DFT results

| compound | space group | system | functional | remark | result | experiment |
|---|---|---|---|---|---|---|
| lead selenide (100)/ScAlN2(010) [wurtzite (10-10)] junction | - | - | r2SCAN+rVV10 | - | work of interfacial separation 1.24 J m⁻²; shortest film–substrate distance 2.37 Å; interface dipole Δ 1.34 eV | - |
| Fe2Co3 | I4/mmm, no. 139 | - | PBEsol | - | EPC constant λ for minority-spin electrons 0.53; spin-resolved λ_tr for the minority channel 0.58 | - |
| BaZn2O3 | Immm, no. 71 | Tm_Ba center | r2SCAN with HSE06 band edges | 4f levels left out | donor ionization energy (+/0) 0.01 eV | - |
| Sc5MgNi6 | Immm, no. 71 | - | r2SCAN | - | N_3d(E_F) of Sc in states/(eV·Sc atom) 0.53; N_3d(E_F) of Ni in states/(eV·Ni atom) 0.43 | - |
| Mg2Pd2Pt3 | C2/m, no. 12 | - | r2SCAN | - | nearest-neighbour Pt–Pt distance 2.70 Å; Mg–Pd nearest-neighbor distance 2.72 Å; Mg–Pt nearest-neighbor distance 2.73 Å | - |
| W2Si3C5 | Imm2, no. 44 | uniaxially strained by -1.5% along [010] | mBEEF | - | average DOS within approximately ±0.2 eV of the Fermi level 0.366 states/eV per atom | - |
| Cr3AlB4 | Pmmm, no. 47 | - | r2SCAN | - | V_zz(Al) -0.93 ×10²¹ V/m²; quadrupole asymmetry parameter for aluminum 0.04; size of the Al NMR quadrupolar coupling C_Q 3.31 MHz; frequency of the uppermost Al NQR line 0.992 MHz | - |
| TiMo2Si6 | C222, no. 21 | - | PBEsol | - | ΔE_f -0.61 eV per atom | - |
| LaInS3 | Pnma, no. 62 | p-type carriers | r2SCAN + SOC | The undoped crystal's own electrons and holes change the coefficient by 10 μV/K or more up to 10¹⁸ per cm³ at 900 K, and the second set's often at heavier doping and lower temperature too. Those values hang on the gap, and on giving electrons and holes the same relaxation time. r2SCAN usually makes a gap too narrow. HSE06 gives these bands a gap of 1.79 eV | Seebeck coefficient S at T = 600 K and doping concentration 1e+18 cm⁻³ 712 μV K⁻¹; Seebeck coefficient S at T = 600 K and doping concentration 1e+19 cm⁻³ 514 μV K⁻¹; Seebeck coefficient S at T = 600 K and doping concentration 1e+20 cm⁻³ 317 μV K⁻¹; Seebeck coefficient S at T = 600 K and doping concentration 1e+21 cm⁻³ 126 μV K⁻¹ | - |
| cubic CaTiO3 | Pm-3m | - | r2SCAN | - | modulus of volume elasticity 195 GPa | CaTiO3 (orthorhombic perovskite, Pnma): bulk modulus = 181 GPa (300 K, high-pressure XRD equation of state) |
| pyrochlore iridate Lu2Ir2O7 | - | - | r2SCAN | - | binding energy per atom relative to free atoms (SOC included) 6.02 eV per atom | - |
| RbTl2ZnBr5 | I4/mcm, no. 140 | - | r2SCAN+rVV10 | - | hull distance 0.0 meV per atom; energy of cohesion 2.87 eV per atom; crystal density 5.61 g cm⁻³; heat of formation with spin-orbit effects included -1.204 eV per atom | - |